Calculated properties

With r2SCAN, we obtain for zinc-blende CdTe in F-43m (at 1 GPa) a volume of 34.2 Å³/atom. In experiments on CdTe (F-43m) at ambient pressure, the volume is 34.01 Å³/atom (diffraction).

With PBE, we obtain for SrCaNCl in No. 160 a calculated smallest direct gap of 2.148 eV.

With r2SCAN+rVV10, we obtain for SrNi2Si in No. 59 a highest plasma frequency of any direction of 4.90 eV and a difference between the highest and the lowest plasma frequency of 3.80 eV.

With PBE, we obtain for H3B7O9 in No. 146 a density of 0.70 g/cm³, an energy above competing phases of 31 meV/atom and a cohesive energy of 6.00 eV/atom.

Calculations on spinel cadmium dichromium tetraoxide in No. 227 with r2SCAN+U yield a density of 5.81 g/cm³ and an energy above competing phases of -42 meV/atom. In the lab, CdCr2O4 (Fd-3m) shows a density of 5.79 g/cm³ (cubic, 290 K).

Calculations on KNaO in F-43m with PBE yield a volume of 18.9 Å³/atom.

Calculations on AlCr2SeCl5 in No. 8 with r2SCAN+rVV10 yield a density of 3.04 g/cm³, an energy above competing phases of 106 meV/atom and a cohesive energy of 3.64 eV/atom.

With BLYP, we obtain for anti-NiAs-type niobium(III) nitride a volume of 11.2 Å³/atom. When it is measured, the volume is 10.55 Å³/atom (diffraction).

With HSE06, we obtain for CaIn2Te3I2 in No. 156 a calculated least direct gap of 1.55 eV.

With r2SCAN, we obtain for ScFeIr6 in No. 123 a density of 18.06 g/cm³, a cohesive energy of 6.80 eV/atom and a states at Fermi level of 0.833 per eV per atom.

Calculations on PbCu2Pd4O8 in No. 139 with r2SCAN yield a density of 6.93 g/cm³ and a cohesive energy of 4.07 eV/atom.

Calculations on silicon diarsenide in No. 111 with r2SCAN+rVV10 yield a density of 4.53 g/cm³, a cohesive energy of 3.62 eV/atom and a states at Fermi level of 0.264 per eV per atom. When SiAs2 (Pbam) is measured, the density is 4.3 g/cm³.

With HSE06+D3, we obtain for AuAlCl4 in P-42c an energy of formation of -1.12 eV/atom.

Calculations on ZnHfF6 in No. 148 with r2SCAN yield an energy of formation of -3.51 eV/atom.

Calculations on InAlP2 in P-4m2 (+1.6% biaxial strain in the (100) plane) with PBEsol yield a Poisson's ratio (Hill average) of 0.268, a longitudinal speed of sound in a polycrystal of 5.746 km/s, a transverse speed of sound in a polycrystal of 3.234 km/s and an elastic Debye temperature of 375.4 K.

With PET-OMAD-S (machine-learned potential), we obtain for NaAg3Cl4 in Pm-3m a shear modulus (Hill average) of 10.81 GPa, a Young's modulus (Hill average) of 30.18 GPa, a highest zone-centre vibration of the computed cell of 212.7 cm⁻¹, an energy of mixing from AgCl and NaCl in the Fm-3m structure of -1.227 meV/atom, a Poisson's ratio (Hill average) of 0.396 and a longitudinal speed of sound in a polycrystal of 3.556 km/s.